Computed values

## V2B2N2(BF4)F3 in P-6c2, #188
r2SCAN+U+rVV10 results
remark: the magnetic order is undecided
max. atomic moment: 2.30 μ_B
magnetization: 0.00 T
energy advantage of parallel spin alignment over the best alternative arrangement: -90 meV per magnetic atom

## Li3CoMnGaMo2O8 in P2, #3
r2SCAN+U results
max. atomic moment: 4.15 μ_B
magnetization: 0.15 T
energy advantage of parallel spin alignment over the best alternative arrangement: -124.2 meV per magnetic atom

## In2RuO6 in Pbcn, #60
r²SCAN results
max. atomic moment: 0.99 μ_B
magnetization: 0.00 T
absolute DOS spin polarization at EF: 0.00 %
energy advantage of parallel spin alignment over the best alternative arrangement: -18 meV per magnetic atom

## Ti4Cu8In3Al in Pm-3m, #221
r²SCAN results
max. atomic moment: 0.67 μ_B
magnetization: 0.00 T
absolute DOS spin polarization at EF: 0.00 %
energy advantage of parallel spin alignment over the best alternative arrangement: -6.4 meV per magnetic atom

## CaFeC2 in Cc
r²SCAN results
max. atomic moment: 1.97 μ_B
magnetization: 0.00 T
energy advantage of parallel spin alignment over the best alternative arrangement: -2.7 meV per magnetic atom

## YFe2GaC in Cmcm, #63
r²SCAN results
max. atomic moment: 2.09 μ_B
magnetization: 0.00 T
absolute DOS spin polarization at EF: 0.00 %
energy advantage of parallel spin alignment over the best alternative arrangement: -157 meV per magnetic atom

## YHfSn in P4/nmm, #129
r²SCAN results
remark: the magnetic order is undecided
max. atomic moment: 0.07 μ_B
magnetization: 0.01 T
absolute DOS spin polarization at EF: 14 %
energy advantage of parallel spin alignment over the best alternative arrangement: 0.0 meV per magnetic atom

## Hf3Mn2Co in P4/mmm
revTPSS results
max. atomic moment: 0.69 μ_B
magnetization: 0.04 T
absolute DOS spin polarization at EF: 60 %
energy advantage of parallel spin alignment over the best alternative arrangement: -6 meV per magnetic atom

## NiHf2GeTe5 in P-3m1, #164
r2SCAN+rVV10 results
max. atomic moment: 0.35 μ_B
magnetization: 0.01 T
absolute DOS spin polarization at EF: 9 %
energy advantage of parallel spin alignment over the best alternative arrangement: 7 meV per magnetic atom

## Cu3VS3 in P-1, #2
r2SCAN+rVV10 results
max. atomic moment: 1.69 μ_B
magnetization: 0.00 T

## 4H-SrMnO3 in P63/mmc
PBE0 results
max. atomic moment: 2.53 μ_B
magnetization: 0.00 T
energy advantage of parallel spin alignment over the best alternative arrangement: -79 meV per magnetic atom
experiment: SrMnO3 (Pm-3m): ordered moment 2.6 μB (for Mn, 77 K, neutron diffraction)

## Zn2Mn2GaRhO8 in P4_32_12, #96
r²SCAN results
max. atomic moment: 3.27 μ_B
magnetization: 0.00 T
energy advantage of parallel spin alignment over the best alternative arrangement: -8 meV per magnetic atom

## LaCm3Co8 in P-4m2, #115
r²SCAN results
max. atomic moment: 7.02 μ_B
magnetization: 0.77 T
absolute DOS spin polarization at EF: 63 %
energy advantage of parallel spin alignment over the best alternative arrangement: 12 meV per magnetic atom

## Cu(HSO4)2 in P2_1/c, #14
r2SCAN+U+rVV10 results
remark: the magnetic order is undecided
max. atomic moment: 0.78 μ_B
magnetization: 0.08 T
energy advantage of parallel spin alignment over the best alternative arrangement: 0.0 meV per magnetic atom

## Co7Pt6 in R-3m, #166
r²SCAN results
max. atomic moment: 2.15 μ_B
magnetization: 1.11 T
absolute DOS spin polarization at EF: 69 %
energy advantage of parallel spin alignment over the best alternative arrangement: 39 meV per magnetic atom

## Ni2Cu3 in P-3m1, #164
r²SCAN results
remark: the magnetic order is undecided
max. atomic moment: 0.39 μ_B
magnetization: 0.00 T
absolute DOS spin polarization at EF: 0.00 %
energy advantage of parallel spin alignment over the best alternative arrangement: -2 meV per magnetic atom